Computed values

Ba2Sr3CaTe6 in C2/m was studied in r²SCAN and r²SCAN+rVV10, where its static εr equals 11.3. Ca3Cu3(AsO4)4 in P21/c was studied in r²SCAN and HSE06, where its static εr equals 14.1. Within r²SCAN+D3(BJ)-ATM, NaLi2SbBr6 in R-3 is found to have a static εr of 11.9. B2PAs in P3m1 was studied in DFT-PBEsol, where its static εr equals 9.6. Within r²SCAN and r²SCAN+rVV10, In2GeS in I-42d is found to have a static εr of 16.8. Within DFT-r2SCAN, KSbO2 in C2/c is found to have a static εr of 10.0. Within DFT-r2SCAN, Zn2B2O5 in P-1 is found to have a static εr of 11.3. Within r²SCAN+U and HSE06, CaCoF4 in I41/a is found to have a static εr of 16.5. Within DFT-r2SCAN, Ba4PbTeSe4 in I4/m (constrained to the Sr4PbTeSe4 lattice) is found to have a static εr of 17.9. Within r²SCANh, Ti2PoO6 in C2/c is found to have a static εr of 43.3. Within DFT-r2SCAN, zinc diarsenide in I4122 is found to have a static εr of 19.9. Experimentally, ZnAs2 (P21/c) has a static permittivity of 15. Ba4CeMn3O12 in R-3m was studied in r²SCAN+U and HSE06, where its static εr equals 23.3. Within r²SCAN and HSE06, CaCr2Se4 in P2/m is found to have a static εr of 12.9. SrCa2Se3 in P-3m1 was studied in r²SCAN and r²SCAN+rVV10, where its static εr equals 10.6. Within DFT-r2SCAN, orthorhombic indium(III) tungstate is found to have a static εr of 5.7. Within DFT-PBEsol, Rb2SCl4 in I4/mmm is found to have a static εr of 7.5.